Computed values

When ScInF4 (C2/c) is calculated with DFT (r2SCAN), the lowest optical phonon at the zone centre (negative if imaginary) is 34.96 cm⁻¹, the mean electronic relative permittivity is 3.188 and the long-wavelength refractive index (mean over directions) is 1.785.

We ran DFT (r2SCAN) on rhombohedral CrMo3Zr2 (R-3m) and found that its states at the Fermi level per eV per atom of its element (Zr 4d) is 0.47, its states at the Fermi level per eV per atom of its element (Mo 4d) is 0.46 and its states at the Fermi level per eV per atom of its element (Cr 3d) is 0.54.

When orthorhombic Zn6AgPt5 (Cmmm) is calculated with DFT (r2SCAN), the volume is 14 Å³ per atom.

We ran DFT (r2SCAN) on cubic LaH3 (Fm-3m) (remark: has imaginary modes) and found that its most imaginary phonon frequency is -185 cm-1.

We ran r2SCAN+rVV10 on hexagonal Ga2CaSb2 (P63/mmc) (remark: metallic, and in good metals electrons carry most of the heat) and found that its bulk over shear modulus is 1.56, its longitudinal sound speed is 4.28 km/s, its transverse sound speed is 2.52 km/s, its mean sound speed is 2.79 km/s, its Debye temperature is 275 K and its minimum lattice thermal conductivity is 0.57 W/(m K).

We ran DFT (r2SCAN) on orthorhombic AlSrON (Pca21) and found that its electron Frohlich coupling is 1.81, its electron polaron binding is 103 meV, its electron polaron mass is 0.53 m_e, its hole Frohlich coupling is 4.48, its hole polaron binding is 267 meV and its hole polaron mass is 7.7 m_e.

When half-Heusler PtYSb is calculated with DFT (r2SCAN), the highest polar longitudinal frequency is 187 cm-1.

We ran r2SCAN+rVV10 on monoclinic LuSbI6 (C2) and found that its energy above hull is 3 meV/atom, its cohesive energy is 2.96 eV/atom, its density is 5.31 g/cm³ and its formation energy with spin-orbit coupling is -0.932 eV/atom.

When the (010) surface of wurtz-kesterite FeAg2SiS4 (S-terminated, with AgFeS beneath) is calculated with DFT (r2SCAN), the surface energy is 0.3 J/m².

When C8H4K2O4 (P21/c) is calculated with r2SCAN+rVV10, the volume is 12 Å³ per atom. In the lab, it shows a volume of 12.28 Å³/atom (293 K, diffraction).

We ran hybrid DFT (HSE06) on cubic FeMg2H6 (Fm-3m) and found that its theoretical least direct gap is 4.26 eV.

When the ML WSe2/Au(100) interface is calculated with r2SCAN+rVV10 with HSE06 band edges (remark: this method failed a lab check: a barrier's change between two contacts, against spectra), the electron barrier is 0.893 eV and the hole barrier is 0.857 eV.